First-principles data

intermetallic Li2Tl (Cmcm, no. 63) was studied in r²SCAN, where its elastic modulus c11 equals 59.0 GPa, its elastic modulus c12 equals 21.6 GPa, its elastic modulus c13 equals -2.5 GPa, its elastic modulus c22 equals 39.5 GPa, its elastic modulus c23 equals 23.4 GPa and its elastic modulus c33 equals 71.6 GPa.

Within r²SCAN, intermetallic Rh2VIn (P4/mmm, no. 123) is found to have a Rh 4d contribution to N(EF) in states per eV per Rh atom of 0.39, a V 3d contribution to N(EF) in states per eV per V atom of 0.91, an In 5s contribution to N(EF) in states per eV per In atom of 0.016 and an In 5p contribution to N(EF) in states per eV per In atom of 0.13.

Within r²SCAN, calcium rhodium gallium germanide (CaRh2GaGe) (I4mm, no. 107) is found to have a bare intraband plasma frequency ħω_p of 4.46 eV, a minimum unscreened plasma energy over polarizations of 3.99 eV, a lowest-energy plasmon of 14.34 eV, a negative of the ratio of the real to the imaginary part of the permittivity at 633 nm of 0.04, an αs (opaque sample) of 45 % and a T_vis of a 10 nm film of 29 %.

orthorhombic tin selenide (Pnma, no. 62) (temperature: 300 K) was studied in r2SCAN+rVV10, where its phonon frequency at which cumulative κ_lat reaches 50% of the total equals 39 cm^-1 and its phonon frequency at which cumulative κ_lat reaches 90% of the total equals 129 cm^-1.

Within r2SCAN+rVV10, copper gallium aluminum telluride (CuGa4AlTe8) (P-42m, no. 111) is found to have an effective mass of electrons of 0.34 m0.

Al2GaSbP2 (Cm, no. 8) was studied in r²SCAN, where its crystallographic density Dx equals 3.691 g cm⁻³, its nearest-neighbor distance averaged over all atoms equals 2.413 Å, its cell length a equals 13.34 Å, its lattice constant b equals 4.023 Å, its lattice constant c equals 5.694 Å and its β (conventional cell) equals 115.2 °.

tungsten mononitride (I41md, no. 109) was studied in GGA-PBEsol, where its volume per atom equals 10 Å3/atom. Experimentally, WN (P-6m2) has a volume of 10.23 Å³/atom (diffraction).

Within r2SCAN+rVV10, with HSE06's ε∞, Mg4MnS5 (I-4) is found to have a maximum thickness-mode coupling k_t² for longitudinal bulk acoustic waves of 2.1 %, a maximum longitudinal piezoelectric voltage coefficient of 97.8 mV m/N, a maximum piezoelectric energy-harvesting FOM (e31,f)²/(ε_0ε_r) of 1.8 GPa and a highest piezoelectric coupling k² for thickness-shear vibration of 5.1 %.

Within r²SCAN, zinc molybdenum nitride (ZnMoN2) (P-3m1, no. 164) is found to have a volume per atom of 10 Å3/atom.

Within PET-MAD-S 1.6 (machine-learned potential), intermetallic Ta3In (P4/mmm, no. 123) ((100)-plane biaxial strain: +1.2%) is found to have an E(ε) − E(0) of 3.021 meV atom⁻¹ and a mean in-plane stress σ∥ (positive = tensile) of 2.093 GPa.

thallium praseodymium molybdenum oxide (TlPrMo2O8) (P4/nnc, no. 126) (temperature: 300 K) was studied in r²SCAN, where its phonon frequency at which cumulative κ_lat reaches 50% of the total equals 82 cm^-1 and its phonon frequency at which cumulative κ_lat reaches 90% of the total equals 309 cm^-1.

NiPdSe (Pnma) was studied in r²SCAN, where its imaginary part of the interband dielectric function at 3 eV equals 11 and its imaginary part of the interband dielectric function at 5 eV equals 5.6.